Q: What does r2SCAN, quasi-harmonic to first order give for Y₂S₃ (R3̄c)?
A: The average linear CTE at 300 K (r2SCAN) is 6.5 ×10⁻⁶ K⁻¹, the linear thermal expansivity α averaged from 300 K to 1000 K using the r2SCAN meta-GGA is 7.0 ×10⁻⁶ K⁻¹ and the r2SCAN Grüneisen parameter γ at 300 K is 0.96.

Task: estimate the r²SCAN result for BaCeO₃ (Pnma).
Answer: electronic contribution to the dielectric constant 4.93, min. optical phonon freq. (Γ point) 56 1/cm, wavenumber of the highest vibrational mode at the Brillouin zone center with TO–LO splitting 672 1/cm and mean polar phonon frequency 149 1/cm

Q: What does PET-OMAD-S (machine-learned potential) give for KLiTe (P4/nmm)?
A: The shear modulus (VRH average) is 12.13 GPa, the VRH-averaged elastic modulus E is 30.15 GPa, the C11 is 38.79 GPa, the C12 is 7.95 GPa, the C13 is 13.34 GPa and the C33 is 29.29 GPa.

Q: What does r2SCAN+rVV10 give for Cs₂HgS₂ (C2/m)?
A: The volume is 41.6 Å3/atom.

Q: What does r²SCAN give for Ba₂OsO₅ (P4/mmm)?
A: The energy relative to the most stable decomposition products is 41 meV/atom.

Q: What does r²SCAN give for CaGdMg₂Au₄ (P4/mmm)?
A: The maximum atomic magnetic moment μ_max is 7.10 μ_B, the μ_0M_s is 0.52 T, the Fermi-level spin polarization magnitude is 2 % and the E(lowest non-FM order) − E(FM) is 4 meV per magnetic atom.

Task: estimate the PBEsol+DMFT at 600 K result for Mg₂VCl₆ (P3̄1m) (double counting: following, kelvin: 600).
Answer: magnetic-ion share of the DMFT DOS at the gap edge where that share is smaller (0 if gapless or if a wide band sets the gap) 87 %

Q: What does a relaxation time of 10 fs in r2SCAN with spin-orbit coupling give for SrGaSiH (P3m1) (temperature: 600, doping: 20)?
A: The (S²σ)_max for electron doping (CRTA, τ = 10 fs, T = 600 K) is 37.1 μW/(cm K²) and the p-type power factor maximised over carrier concentration at 600 K for a 10 fs scattering time is 20.2 μW/(cm K²).

Task: estimate the PBE result for K₄ZnBi₂ (R3̄m).
Answer: volume 46.2 Å3/atom
Measurements on K4ZnBi2 (C2221) find a volume of 40.82 Å³/atom (293 K, diffraction).

Task: estimate the r2SCAN+rVV10 result for Pa₃Ir₃Sb₄ (I4̄3d).
Answer: density ρ 13.15 g/cm³, energy relative to the most stable decomposition products -161 meV/atom and cohesive energy E_c 6.35 eV atom⁻¹

Q: What does r2SCAN+rVV10 give for BeCN₂ (R3m)?
A: The density ρ is 2.28 g/cm³, the energy relative to the most stable decomposition products is 58 meV/atom and the cohesive energy E_c is 5.81 eV atom⁻¹.

Task: estimate the PBEsol with the coupling to phonons result for Th₂C₂N (C2/m).
Answer: electronic specific heat coefficient γ 5.84 mJ/(mol K²)